Mobile electrons in Mg2TiGeN4 (space group Pmn21) was studied in r2SCAN with spin–orbit coupling, where its highest power factor over relaxation time (300 K) equals 5.5 ×10¹⁰ W/(m K² s), its highest power factor over relaxation time (600 K) equals 14 ×10¹⁰ W/(m K² s) and its highest power factor over relaxation time (900 K) equals 24 ×10¹⁰ W/(m K² s).
Within r2SCAN+DMFT at 600 K with no U on the anions, ZnNi9Si2AsO16 (space group R-3m) (double counting: following, bands: r2scan, kelvin: 600, wavelength: 5000) is found to have a paramagnet's gap in DMFT's optics of 0.0 eV, a reflectance at 5000 nm by DMFT of 66 %, an absorption coefficient at 5000 nm by DMFT of 11.3 per μm, a weight of the conductivity under 0.5 eV by DMFT, as a share of the bands' of 11 %, a solar absorptance of a metal's flat surface by DMFT of 89 % and a daylight transmittance of a metal's 10 nm film by DMFT of 94 %.
Hf6In2N (space group Fm-3m) was studied in DFT-r2SCAN (remark: metallic, and in good metals electrons carry most of the heat), where its bulk over shear modulus equals 2.95, its longitudinal sound speed equals 3.96 km/s, its transverse sound speed equals 1.92 km/s, its mean sound speed equals 2.15 km/s, its Debye temperature equals 238 K and its minimum lattice thermal conductivity equals 0.60 W/(m K).
B(Ga)-In(Ga) in zinc-blende GaAs (space group F-43m) was studied in DFT-HSE06, where its binding energy (positive if they attract) (B_Ga(0) + In_Ga(0) → B_Ga–In_Ga(0)) equals 0.05 eV.
PmScSiO5 (space group P212121) was studied in DFT-r2SCAN (remark: 4f moments left out), where its magnetic moment equals 0.00 μB/atom.
Be4Zn2Se5Te (space group P3m1) was studied in DFT-PBEsol, where its electron effective mass equals 0.20 m_e.
Within derived from AMSET without the carriers' screening of phonons (r2SCAN's bands fitted to HSE06's, with spin-orbit coupling), and from the phonons' Boltzmann equation (r2SCAN), Al8SbAs7 (space group F-43m) is found to have a peak figure of merit with electrons at 600 K for the lattice scaled from 300 K of 0.0302.
Within perturbation theory (r2SCAN), Mg2CdTe3 (space group Cc) is found to have an electronic permittivity, as AMSET was given it of 5.6.
The Au(La) defect in hexagonal La2O3 (space group P-3m1) (under the most favorable growth conditions for the defect) was studied in r2SCAN with HSE06 band edges (remark: further charges may be stable), where its formation energy with Fermi level at valence band top (charge -4) equals 14.70 eV.
Within r2SCAN with spin–orbit coupling, mobile electrons in alpha-PbF2 is found to have a highest power factor over relaxation time (300 K) of 16 ×10¹⁰ W/(m K² s), a highest power factor over relaxation time (600 K) of 42 ×10¹⁰ W/(m K² s) and a highest power factor over relaxation time (900 K) of 59 ×10¹⁰ W/(m K² s).
LuOAt (space group P4/nmm) was studied in DFT-HSE06, where its theoretical least direct gap equals 3.68 eV, its theoretical band gap with spin-orbit coupling equals 2.65 eV and its theoretical least direct gap with spin-orbit coupling equals 2.68 eV.
CaPd4SnP2 (space group P4/mmm) was studied in DFT-r2SCAN, where its states at the Fermi level per eV per atom of its element (Ca 3d) equals 0.22, its states at the Fermi level per eV per atom of its element (Pd 4d) equals 0.30, its states at the Fermi level per eV per atom of its element (Sn 5s) equals 0.039, its states at the Fermi level per eV per atom of its element (Sn 5p) equals 0.66 and its states at the Fermi level per eV per atom of its element (P 3p) equals 0.28.
Ac2NiSnO6 (space group P21/c) was studied in r2SCAN+U, where its mean Bader charge (Ni) equals 1.34 e, its mean Bader charge (Ac) equals 2.28 e, its mean Bader charge (Sn) equals 2.50 e and its mean Bader charge (O) equals -1.40 e.
RbV5Te8 (space group C2/m) was studied in r2SCAN+rVV10, where its formation energy equals -0.65 eV/atom.
Within PBEsol+DMFT, BaLaFeBiO6 (space group Cm) is found to have a largest lasting moment of a d shell in the paramagnet of 4.388 μB and a largest instantaneous moment of a d shell of 4.463 μB.
amorphous Si78Al22 oxynitride with 70% N was studied in r2SCAN+rVV10 (remark: a learned potential made the glass), where its density equals 2.889 g/cm³, its Young's modulus equals 193.031 GPa, its mean coordination of the cations equals 3.996, its mean bond length equals 1.742 Å and its formation energy equals -1.624 eV/atom.
Ca2IrPtGe4 (space group Amm2) was studied in DFT-r2SCAN, where its interband ε2 (0.5 eV) equals 39, its interband ε2 (0.75 eV) equals 33, its interband ε2 (1 eV) equals 26, its interband ε2 (1.25 eV) equals 15, its interband ε2 (1.5 eV) equals 12 and its interband ε2 (2 eV) equals 13.
Within r2SCAN+rVV10, Tl3Dy2ErTe6 (space group C2/m) (remark: 4f levels left out) is found to have an energy above hull of 0.0 meV/atom, a density of 7.67 g/cm³ and a formation energy with spin-orbit coupling of -1.191 eV/atom.
SnTe (space group Pnma) was studied in r2SCAN with spin–orbit coupling (remark: The undoped crystal's own electrons and holes change the coefficient by 10 μV/K or more up to 10¹⁸ per cm³ at 300 K, up to 10¹⁹ at 600 K and up to 10²⁰ at 900 K, and the second set's often at heavier doping and lower temperature too. Those values, of which some even have their sign reversed, hang on the gap, and on giving electrons and holes the same relaxation time. r2SCAN usually makes a gap too narrow. HSE06 gives these bands a gap of 0.37 eV), where its undoped Seebeck coefficient (c, 300 K) equals 431 μV/K, its undoped Seebeck coefficient (c, 600 K) equals 274 μV/K and its undoped Seebeck coefficient (c, 900 K) equals 197 μV/K.
The F(Se) defect in Ba2B4Se13 (space group P21/c) (site multiplicity 4, Wyckoff letter e, coordinates 0.46 0.23 0.94) was studied in r2SCAN with HSE06 band edges, where its emission width at 300 K (electron capture at charge 0) equals 0.44 eV.
Within DFT-r2SCAN, Ti2Mn2Ir2GaAl (space group C222) is found to have a shear modulus of 60.1 GPa, a Young's modulus of 161 GPa, a Poisson ratio of 0.34, a density of 9.89 g/cm³, a hydrostatic bulk modulus of 168 GPa and a universal anisotropy index of 6.3.
Within DFT-HSE06, B3P2Sb (space group P3m1) (-1.5% biaxial strain in the (0001) plane) is found to have a theoretical smallest direct gap of 2.489 eV.
Free holes in Ca2Sn3O8 (space group C2/m) was studied in r2SCAN with spin–orbit coupling (remark: The holes are so heavy that they may hop rather than move in bands, which the calculation assumes), where its Seebeck coefficient at 300 K (doping 1e+18 per cm³) equals 790 μV/K, its Seebeck coefficient at 300 K (doping 1e+19 per cm³) equals 592 μV/K, its Seebeck coefficient at 300 K (doping 1e+20 per cm³) equals 393 μV/K and its Seebeck coefficient at 300 K (doping 1e+21 per cm³) equals 196 μV/K.
perovskite EuFeO3 was studied in PBEsol+U (remark: without LO-TO splitting), where its highest zone-center phonon equals 624 cm-1. When it is measured, the highest zone-centre phonon is 638.1 cm⁻¹ (powder, 80 K, Raman).
Within DFT-r2SCAN, TaNbFe (space group I4mm) is found to have a theoretical band gap with spin-orbit coupling of 0.00 eV.
Within DFT-PBEsol, NaBeP (space group P4/nmm) is found to have an elastic Debye temperature of 543.7 K.
the (010) Ti3Sn2O10 surface (space group Cmm2) (5 O termination above Ti6Sn4O10) was studied in DFT-r2SCAN, where its surface energy equals 0.91 J/m2.
The Mössbauer signal from 193Ir nuclei in SrIr2Zn2 (space group I4/mmm) was studied in DFT-r2SCAN, where its isomer shift against Ir metal (Ir) equals 1.70 mm/s.
Within PBEsol+DMFT, Co7Sn (space group Fm-3m) (uniaxially strained by +1.6% along [110]) is found to have a largest lasting moment of a d shell in the paramagnet of 0.926 μB, a largest instantaneous moment of a d shell of 1.698 μB and a mass enhancement of the quasiparticles of 2.130.
Within PET-OMat-S (machine-learned potential), BeZn5Te6 (space group P3m1) is found to have a volume of 28.4 Å³/atom.
Within r2SCAN+rVV10, tetragonal CuBSe2(101) with a hexagonal Ti2AlC(0001) overlayer (remark: this method failed a lab check: work of separation) is found to have a work of separation of 2.84 J/m².
Within r2SCAN+U, tapiolite FeTa2O6 is found to have an energy above hull of 0.0 meV/atom, a density of 8.15 g/cm³ and a formation energy with spin-orbit coupling of -2.864 eV/atom. Measurements on it find a density of 7.9 g/cm³ (tapiolite, 298 K).